DFT results

When Co2NiGa3 in P-3m1 is calculated with PBEsol+DMFT, the electronic heat capacity coefficient is 16.470 mJ/(mol K²).
When ScPd5Ge2 in Immm, no. 71 is calculated with PBEsol+DMFT, the electronic heat capacity coefficient is 7.904 mJ/(mol K²).
We ran r2SCAN+rVV10 on USb2 in P4/nmm, no. 129 and found that its energy above the ground-state hull is 0.0 meV per atom, its cohesion energy is 4.39 eV per atom, its electronic DOS g(E_F) is 0.57 per eV per atom, its Sommerfeld parameter γ from the bare DOS at E_F is 4.02 mJ/(mol K²), its density is 9.71 g/cm³ and its SOC-corrected formation energy is -0.539 eV per atom. In experiments on USb2 (P4/nmm), the Sommerfeld coefficient is 27 mJ/(mol K²) (from the heat capacity), the density is 10.04 g/cm³ (tetragonal) and the formation enthalpy is -41.5 kcal/mol (298.15 K).
When a film, in (110) orientation, of Ti5In4 (~7 Å thick, outermost In replaced by Sn) is calculated with PBEsol+DMFT, the electronic heat capacity coefficient is 33.309 mJ/(mol K²).